DFT results

SiGe7 (space group P-4m2), at 6 GPa by rSCAN → harmonic average of the effective mass of holes over crystal directions 0.119 m₀
Li2CuBr4 (space group #12) by HSE06 → calculated band gap 2.21 eV
SrLaMg2Ru (space group #123) by r2SCAN → V_zz at the Ru nucleus 15.8 ×10²¹ V/m², ruthenium electric field gradient (EFG) asymmetry parameter 0.00, magnitude of C_Q(Ru) 176 MHz, max. NQR freq. (Ru) 52.8 MHz
a-La–Ba–O (25.3 at.% La, 18.3 at.% Ba and 56.3 at.% O) by r²SCAN+rVV10 (remark: a learned potential made the glass) → harmonic specific heat at 100 K 0.186 J g⁻¹ K⁻¹, harmonic specific heat at 150 K 0.246 J g⁻¹ K⁻¹, harmonic specific heat at 200 K 0.282 J g⁻¹ K⁻¹, harmonic specific heat at 250 K 0.305 J g⁻¹ K⁻¹, harmonic specific heat at 300 K 0.319 J g⁻¹ K⁻¹, harmonic specific heat at 400 K 0.335 J g⁻¹ K⁻¹
SrFeBi2O6 (space group #146), spins 120° spiral by HSE06 → highest spin moment of any atom 4.179 μ_B
SrCoO3 (space group #20) by r²SCAN+U → electron effective mass m_e* along the b direction 2.0 m₀, m_e* along a 2.2 m₀, conduction-band effective mass along c 8.4 m₀
HfTi3VN5 (space group #8), H_i^{×}, 30-atom cell by PBEsol+DMFT → largest paramagnetic-state d-shell local moment at long times 0.932 μ_B, highest instantaneous on-site magnetic moment of the d electrons 1.991 μ_B
tetragonal Ta (space group #136) by r2SCAN → room-temperature resistivity 199.1 uOhm cm; vs expt.: Ta (P42/mnm): resistivity 173 μΩ cm (film, 295 K)
Y2IrPdGa4 (space group Amm2) by r2SCAN → elastic tensor component C11 145 GPa, elastic tensor component C12 112 GPa, elastic tensor component C13 59.4 GPa, elastic tensor component C22 201 GPa, elastic tensor component C23 85.7 GPa, elastic tensor component C33 169 GPa
GdIr3Pt2 (space group #191) by MACE-MPA-0 (machine-learned potential) → V/N 17.9 A^3/atom
C24H34N4O6 (space group P-1) by r²SCAN with spin–orbit coupling → hole-band spin splitting 0.00 meV, linear spin-splitting coefficient for holes 0.00 eV Å, conduction-electron spin splitting 0.00 meV, CB spin-splitting coefficient α 0.00 eV Å
Dy4BIBr4 (space group C2/m) by r²SCAN+rVV10 → ħω_p (intraband, unscreened) 2.14 eV, smallest eigenvalue of the unscreened plasma frequency tensor 0.85 eV, first (lowest) plasmon energy 1.31 eV, energy width of the transparent range above the plasmon 0.01 eV, solar absorptance of an opaque sample 73 %, luminous transmittance of a 10 nm thick film 62 %
Sr2MgZn5 (space group #63) by r2SCAN → imaginary part of the interband dielectric function at 0.5 eV 123, imaginary part of the interband dielectric function at 0.75 eV 68, imaginary part of the interband dielectric function at 1 eV 42, imaginary part of the interband dielectric function at 1.25 eV 26, imaginary part of the interband dielectric function at 1.5 eV 17, imaginary part of the interband dielectric function at 2 eV 12
Cu3Ag4 (space group #139) by r2SCAN → Cu 3d projected DOS at the Fermi level (states/eV per Cu atom) 0.090, Ag 4d projected DOS at the Fermi level (states/eV per Ag atom) 0.042
Li2Cu2PoO6 (space group #12) by r2SCAN → Cu spin moment magnitude (with SOC) 0.63 μ_B
3R-CuInO2, +1.5% uniaxial strain along [11-20], other dimensions held by HSE06 → lowest zone-center optical phonon frequency (negative if imaginary) 125.5 cm⁻¹